The first ionization energy is 5.97 eV for Am, 21.56 eV for Ne, 4.18 eV for Rb, 6.19 eV for U, 8.96 eV for Pt, 6.63 eV for Zr, 6.83 eV for Hf, 8.15 eV for Si, 6.75 eV for V and 7.90 eV for Ge.